Calculated properties

When Au8Ga (Immm) is calculated with r2SCAN, the L* (CIELAB colour) is 85, the CIELAB a* (+ red, − green) is 8, the CIELAB b* (+ yellow, − blue) is 17 and the CIE 1976 a,b chroma is 19.
We ran r2SCAN on V7Os (I4/mmm) and found that its ρλ along the worst axis is 13.2 ×10⁻¹⁶ Ω m².
When HfVAs (Pnma) is calculated with r2SCAN, the net spin moment is 0.0 Bohr magnetons per atom.
We ran r2SCAN on Ti10Mn7C2 (I4/mmm) and found that its mean atomic volume is 13 Å³/atom.
We ran an estimate of Ce³⁺'s light (PBEsol ΔSCF and a learned potential's force constants) on sodium yttrium orthosilicate (Pnma) and found that its predicted Stokes shift ΔS of the Ce³⁺ activator is 0.30 eV and its estimated PL linewidth of each Ce(III) doublet component at T = 300 K is 232 meV.
When K2TlSeS (P21/m) is calculated with r²SCAN+rVV10, the wavelength of the reflectance dip is 530 nm and the minimum reflectance of the dip is 14 %.
When LuNi (Pnma) is calculated with HSE06, the a is 6.653 Å, the lattice parameter b is 4.325 Å and the cell length c is 5.184 Å.
When In2WO6 (P212121) is calculated with r2SCAN, the modulus of rigidity is 61.6 GPa, the modulus of elasticity is 164 GPa, the Poisson coefficient is 0.33, the crystal density is 7.65 g/cc, the hydrostatic bulk modulus is 165 GPa and the universal anisotropic index is 0.12.
When Sr3Ni2Rh7 (R-3m) is calculated with r2SCAN, the Ni 3d electron count per atom (filled states) is 8.8, the occupied Ni 3d band centre relative to EF is -1.89 eV, the Rh 4d electron count per atom (filled states) is 8.5 and the occupied Rh 4d band centre relative to EF is -2.16 eV.
We ran r²SCAN+rVV10 on MgGaAlTe4 (I-4) and found that its Δa/a (%) per 1% ΔV/V is 0.38 and its % change in c per 1% change in cell volume is 0.23.
When ordered Ga0.25Al0.75 (Pmmm) is calculated with r2SCAN, the reflectivity for light of wavelength 450 nm is 92 %, the reflectivity for light of wavelength 550 nm is 91 %, the reflectivity for light of wavelength 633 nm is 91 % and the reflectivity for light of wavelength 650 nm is 90 %.
We ran r2SCAN on Au8Sb (I4/mmm) and found that its real dielectric function ε1(633 nm) is -17 and its imaginary part of the dielectric constant at a wavelength of 633 nm is 13.
We ran r2SCAN on La2Ru2Ga2B (C2/m) and found that its stiffness coefficient c11 is 80.9 GPa, its stiffness coefficient c12 is 85.6 GPa, its stiffness coefficient c13 is 56.8 GPa, its stiffness coefficient c22 is 168 GPa, its stiffness coefficient c23 is 67.2 GPa and its stiffness coefficient c33 is 132 GPa.
We ran PBEsol on Ba2InBiO6 (Fm-3m) and found that its mean atomic volume is 15 Å³/atom.
We ran PBEsol on MgCoAl4O8 (F-43m) and found that its mean atomic volume is 9 Å³/atom.
When TiV4Mo (P21/m) is calculated with r2SCAN, the ρλ along the worst axis is 26.7 ×10⁻¹⁶ Ω m².
We ran r²SCAN+rVV10 on LaGaSb2 (P6/mmm) and found that its bare Drude plasma energy is 3.32 eV, its lowest principal unscreened plasma frequency is 2.28 eV, its lowest plasmon frequency is 13.96 eV, its plasmonic FOM (−Re ε/Im ε) at 633 nm is 0.10, its solar energy absorption of an opaque layer is 41 % and its visible transmittance T_vis at a film thickness of 10 nm is 28 %.
We ran PBEsol on Na2CuAs (Cmcm) and found that its net spin moment is 0.0 Bohr magnetons per atom.
When a configurationally random alloy of AlxGa1−xN (x = 0.633) (P63mc) is calculated with r2SCAN, the mean atomic volume is 11 Å³/atom.
When a configurationally random alloy of TaxCr1−xSi2 (x = 0.722) (P6222) is calculated with r2SCAN, the mean atomic volume is 14 Å³/atom.
We ran r²SCAN+U on the (10-10) facet of iron trifluoride (P6322) and found that its E_vac − E_VBM is 10.6 eV.
When lead barysilite (Pb3Si2O7) is calculated with SCAN0, the theoretical direct band gap is 4.440 eV.
When MnIrPtGa (I-4m2) is calculated with r2SCAN, the ρλ along the worst axis is 31.1 ×10⁻¹⁶ Ω m².
We ran PBEsol on Co3Si (Pm-3m) and found that its net spin moment is 0.3 Bohr magnetons per atom.
We ran r2SCAN on V2RhC (P63/mmc) and found that its stiffness coefficient c11 is 427 GPa, its stiffness coefficient c12 is 176 GPa, its stiffness coefficient c13 is 162 GPa, its stiffness coefficient c33 is 474 GPa and its stiffness coefficient c44 is 86.2 GPa.
When MnPaSi2O8 (I-4m2) is calculated with HSE06, the theoretical energy band gap is 0.9 eV.
When Zn3In2F8 (C2/m) is calculated with HSE06, the theoretical energy band gap is 3.7 eV.
We ran r2SCAN on Ti4CuSi4 (C2/m) and found that its modulus of rigidity is 100 GPa, its modulus of elasticity is 248 GPa, its Poisson coefficient is 0.23, its crystal density is 4.68 g/cc, its hydrostatic bulk modulus is 156 GPa and its universal anisotropic index is 0.25.
When Ga4GeSb2Se (I-42m) is calculated with QSGW with the vertex, the QP energy gap at the vertex-corrected QSGW level is 0.85 eV and the minimum vertical gap Eg,dir at the vertex-corrected QSGW level is 0.85 eV.
We ran HSE06 on FrTl5Cl6 (C2/m) and found that its theoretical energy band gap is 3.7 eV.
We ran PET-OMAD-S (machine-learned potential) on ordered CuGa0.5Al0.5Se2 (Aem2) and found that its isotropic shear modulus μ (Hill approximation) is 25.13 GPa, its Young's modulus E in the Hill approximation is 66.93 GPa, its ν_VRH is 0.332, its longitudinal sound speed in the polycrystalline material is 4.377 km s⁻¹, its S-wave velocity of the polycrystalline material is 2.196 km s⁻¹ and its elastic Debye temperature θD is 263.7 K.
When LiSr2Si3 (Fddd) is calculated with r2SCAN, the electric field gradient Vzz at Li is 0.27 ×10²¹ V/m², the electric field gradient asymmetry η at the lithium nucleus is 0.06, the magnitude of the Li quadrupole coupling constant is 0.264 MHz and the highest nuclear quadrupole resonance frequency of lithium is 0.132 MHz.